First-principles data

formula & space group & case & method & remark & highest Γ-point phonon frequency [cm^-1] & measured \\
\hline
La$_2$MgMoO$_6$ & No. 14 & - & r²SCAN+U & without LO-TO splitting & 698 & - \\
LiZn$_2$GaCd & No. 119 & - & HISS & doubtful: it relaxed to a cell whose proportions differ from the given one's by over 8%; without LO-TO splitting & 222 & - \\
Cu$_7$Te & No. 225 & - & DFT (PBEsol) & without LO-TO splitting & 236 & - \\
SnGeBi4Te8 & P2/m & - & rVV10 & without LO-TO splitting & 135 & - \\
Li$_4$NiFe$_3$(PO$_4$)$_4$ & No. 6 & - & r²SCAN+U & without LO-TO splitting & 1134 & - \\
Ba$_2$TlP$_2$ & No. 36 & - & PET-OMat-S (machine-learned potential) & without LO-TO splitting & 202 & - \\
Ta$_4$Nb$_3$ & No. 166 & - & DFT (PBEsol) & without LO-TO splitting & 190 & - \\
HfSe & No. 187 & - & PET-OMat-S (machine-learned potential) & without LO-TO splitting & 211 & - \\
Rb$_2$NaP & No. 194 & - & r²SCAN+rVV10 & without LO-TO splitting & 183 & - \\
BaInAu$_2$Zn & No. 119 & - & HSE06 hybrid DFT & without LO-TO splitting & 131 & - \\
ScInN2 & Pmmn & at 4 GPa & DFT (PBEsol) & without LO-TO splitting & 582 & - \\
hexagonal Rb$_2$MnF$_6$ & - & - & r²SCAN+U & without LO-TO splitting & 665 & Rb2MnF6 (Fm-3m): highest zone-centre phonon 630 cm⁻¹ (powder, infrared absorption in Nujol mull) \\
Y$_6$Zn$_{23}$ & No. 225 & - & r2SCAN meta-GGA & without LO-TO splitting & 229 & - \\
ordered InZr$_{0.5}$Ti$_{0.5}$ & No. 99 & - & DFT (PBEsol) & without LO-TO splitting & 216 & - \\
Cd$_4$HgS$_3$Te$_2$ & No. 160 & under +4.5% shear between [11-20] and [1-100] & DFT (PBEsol) & without LO-TO splitting & 284 & - \\
InGe & F-43m & - & DFT (PBEsol) & without LO-TO splitting & 171 & - \\
Rb2SnTeO6 & R3 & - & DFT (PBEsol) & without LO-TO splitting & 643 & - \\
MgHfIr$_2$ & No. 225 & - & PET-OMAD-S (machine-learned potential) & without LO-TO splitting & 311 & - \\
SrLaGd2Cu2TaO10 & P-1 & - & r²SCAN+U & without LO-TO splitting & 877 & - \\
InGa$_2$BSb$_4$ & No. 160 & - & MACE-MPA-0 (machine-learned potential) & without LO-TO splitting & 466 & - \\
SnSb$_2$S$_2$Te$_2$ & No. 160 & uniaxially strained by +2.4% along [1-100] & rVV10 & without LO-TO splitting & 221 & - \\
ordered Mg$_{0.6}$Zn$_{0.4}$S & No. 166 & - & MACE-MPA-0 (machine-learned potential) & without LO-TO splitting & 381 & - \\
Ti$_3$W$_3$C$_4$ & No. 156 & - & MACE-MPA-0 (machine-learned potential) & without LO-TO splitting & 634 & - \\
LiC$_5$H$_3$O$_2$N$_4$·2H$_2$O & No. 1 & - & r²SCAN+rVV10 & without LO-TO splitting & 3458 & - \\
Sr$_2$Ag$_3$Al & No. 8 & - & PET-MAD-S 1.6 (machine-learned potential) & without LO-TO splitting & 235 & - \\
Mg3Cu2Zn2P4 & P-3m1 & - & r2SCAN meta-GGA & without LO-TO splitting & 324 & - \\
TiNi$_2$ & No. 63 & uniaxially strained by +2% along [010] & HSE06 hybrid DFT & without LO-TO splitting & 292 & - \\
ordered CdBr$_{1.5}$Cl$_{1.5}$ & No. 5 & under an applied pressure of 1 GPa & r2SCAN meta-GGA & without LO-TO splitting & 263 & - \\
InGaPBi & No. 156 & - & r2SCAN meta-GGA & without LO-TO splitting & 320 & - \\
Ge$_4$SPoTe$_2$ & No. 42 & - & PET-MAD-S 1.6 (machine-learned potential) & without LO-TO splitting & 253 & - \\
CaYPd$_4$Zn$_2$ & No. 187 & - & DFT (PBEsol) & without LO-TO splitting & 215 & - \\
Ti$_6$C & No. 162 & - & DFT (PBEsol) & without LO-TO splitting & 611 & - \\